{"compound": "CaPb3", "space_group": "Pm-3m, no. 221", "method": "PET-OMAD-S (machine-learned potential)", "VRH shear modulus G [GPa]": 15.19, "Young's modulus (Voigt–Reuss–Hill average) [GPa]": 40.52, "highest Γ-point phonon frequency of the simulation cell [cm-1]": 144.5, "ν_VRH": 0.334, "polycrystalline longitudinal sound velocity [km/s]": 2.524, "polycrystalline shear wave velocity [km/s]": 1.261}
{"compound": "CdHgSSe", "space_group": "P3m1, no. 156", "method": "PET-OMAD-S (machine-learned potential)", "VRH shear modulus G [GPa]": 14.00, "Young's modulus (Voigt–Reuss–Hill average) [GPa]": 38.63, "elastic modulus C11 [GPa]": 73.27, "elastic modulus C12 [GPa]": 47.50, "elastic modulus C13 [GPa]": 38.60, "elastic modulus C33 [GPa]": 85.28}
{"compound": "AgCuAl", "space_group": "F-43m", "method": "SevenNet-0 (machine-learned potential)", "VRH shear modulus G [GPa]": 11.79, "Young's modulus (Voigt–Reuss–Hill average) [GPa]": 33.96, "elastic modulus C11 [GPa]": 105.9, "elastic modulus C12 [GPa]": 90.13, "elastic modulus C44 [GPa]": 15.44, "ν_VRH": 0.441}
{"compound": "GaN2Y", "space_group": "P3m1, no. 156", "system": "-2.25% (11-20) biaxial strain", "method": "PBEsol", "VRH shear modulus G [GPa]": 35.73, "Young's modulus (Voigt–Reuss–Hill average) [GPa]": 98.63, "energy relative to the unstrained structure [meV/atom]": 8.292, "half-trace of the in-plane stress tensor (compression negative) [GPa]": -3.652, "ν_VRH": 0.380}
{"compound": "hcp Re", "system": "at a pressure of 2 GPa", "experiment": "Re (P63/mmc) at ambient pressure: C11 = 612.5 GPa (single crystal, 298 K), C13 = 206 GPa (single crystal, 298 K, adiabatic); Re (hcp, P63/mmc) at ambient pressure: Young's modulus = 460 GPa (293 K, in tension); Re (hexagonal, P63/mmc) at ambient pressure: shear modulus = 178 GPa, C12 = 275.3 GPa (single crystal, 298 K), C33 = 683.5 GPa (single crystal, 298 K)", "method": "PET-OMAD-S (machine-learned potential)", "VRH shear modulus G [GPa]": 134.2, "Young's modulus (Voigt–Reuss–Hill average) [GPa]": 355.2, "elastic modulus C11 [GPa]": 515.7, "elastic modulus C12 [GPa]": 253.1, "elastic modulus C13 [GPa]": 242.0, "elastic modulus C33 [GPa]": 515.1}
{"compound": "rocksalt PbTe", "space_group": "Fm-3m, no. 225", "experiment": "shear modulus = 23.1 GPa, Young's modulus = 56.9 GPa, C11 = 105.3 GPa (single crystal, 300 K), C12 = 7.7 GPa (altaite, 298 K), C44 = 13.43 GPa (single crystal, 303.2 K)", "method": "PBEsol", "VRH shear modulus G [GPa]": 27.12, "Young's modulus (Voigt–Reuss–Hill average) [GPa]": 67.77, "elastic modulus C11 [GPa]": 125.6, "elastic modulus C12 [GPa]": 4.72, "elastic modulus C44 [GPa]": 14.79, "highest Γ-point phonon frequency of the simulation cell [cm-1]": 81.36}
{"compound": "Na2HgO2", "space_group": "I4/mmm", "system": "-3% biaxial strain in the (001) plane", "method": "PBEsol", "VRH shear modulus G [GPa]": 26.13, "Young's modulus (Voigt–Reuss–Hill average) [GPa]": 68.36, "elastic modulus C11 [GPa]": 98.20, "elastic modulus C12 [GPa]": 33.05, "elastic modulus C13 [GPa]": 28.11}
{"compound": "AlPPt5", "space_group": "P4/mmm, no. 123", "method": "PET-OMAD-S (machine-learned potential)", "VRH shear modulus G [GPa]": 78.05, "Young's modulus (Voigt–Reuss–Hill average) [GPa]": 210.4, "elastic modulus C11 [GPa]": 316.6, "elastic modulus C12 [GPa]": 202.7, "elastic modulus C13 [GPa]": 173.5, "elastic modulus C33 [GPa]": 343.3}
{"compound": "GeNbSi3V3", "space_group": "Pm, no. 6", "method": "PET-OMat-S (machine-learned potential)", "VRH shear modulus G [GPa]": 63.69, "Young's modulus (Voigt–Reuss–Hill average) [GPa]": 168.5}
{"compound": "vacancy-ordered double perovskite Cl6Cs2Te", "method": "PBEsol", "VRH shear modulus G [GPa]": 6.22, "Young's modulus (Voigt–Reuss–Hill average) [GPa]": 15.71, "elastic modulus C11 [GPa]": 17.62, "elastic modulus C12 [GPa]": 7.81, "elastic modulus C44 [GPa]": 7.28}
{"compound": "Ga3Sr", "space_group": "Pm-3m, no. 221", "method": "PBEsol", "VRH shear modulus G [GPa]": 32.73, "Young's modulus (Voigt–Reuss–Hill average) [GPa]": 79.14, "elastic modulus C11 [GPa]": 81.23, "elastic modulus C12 [GPa]": 27.37, "elastic modulus C44 [GPa]": 37.28, "ν_VRH": 0.209}
{"compound": "Ag3Pb", "space_group": "Pm-3m", "method": "EAM (force field)", "VRH shear modulus G [GPa]": 17.36, "Young's modulus (Voigt–Reuss–Hill average) [GPa]": 48.47, "highest Γ-point phonon frequency of the simulation cell [cm-1]": 130.2, "alloy formation energy referenced to the Fm-3m phases of lead and silver [meV/atom]": 53.83, "ν_VRH": 0.396, "polycrystalline longitudinal sound velocity [km/s]": 3.046}
{"compound": "zincblende OZn", "system": "+1% (111) biaxial strain", "experiment": "unstrained OZn (P63mc): Young's modulus = 125 GPa (polycrystal, 298 K); unstrained OZn (hexagonal, P63mc): shear modulus = 45 GPa (polycrystal, 293 K), Poisson's ratio = 0.358 (293 K, polycrystal average from single-crystal data)", "method": "PBEsol", "VRH shear modulus G [GPa]": 40.21, "Young's modulus (Voigt–Reuss–Hill average) [GPa]": 110.1, "energy relative to the unstrained structure [meV/atom]": 1.294, "half-trace of the in-plane stress tensor (compression negative) [GPa]": 2.456, "ν_VRH": 0.369}
{"compound": "As3PTa4", "space_group": "C2, no. 5", "method": "PET-OMAD-S (machine-learned potential)", "VRH shear modulus G [GPa]": 95.11, "Young's modulus (Voigt–Reuss–Hill average) [GPa]": 243.7, "highest Γ-point phonon frequency of the simulation cell [cm-1]": 364.3, "TaP–TaAs mixing energy (I41md endmembers as reference) [meV/atom]": 9.186, "ν_VRH": 0.281, "polycrystalline longitudinal sound velocity [km/s]": 5.063}
{"compound": "AlGa2N4Sc", "space_group": "Cmmm, no. 65", "method": "PBEsol", "VRH shear modulus G [GPa]": 150.2, "Young's modulus (Voigt–Reuss–Hill average) [GPa]": 369.8, "ν_VRH": 0.231, "polycrystalline longitudinal sound velocity [km/s]": 8.620, "polycrystalline shear wave velocity [km/s]": 5.097}
{"compound": "Mg3Se4Zn", "space_group": "P3m1, no. 156", "method": "PET-OMAD-S (machine-learned potential)", "VRH shear modulus G [GPa]": 14.50, "Young's modulus (Voigt–Reuss–Hill average) [GPa]": 39.60, "elastic modulus C11 [GPa]": 68.55, "elastic modulus C12 [GPa]": 40.89, "elastic modulus C13 [GPa]": 35.61, "elastic modulus C33 [GPa]": 81.28}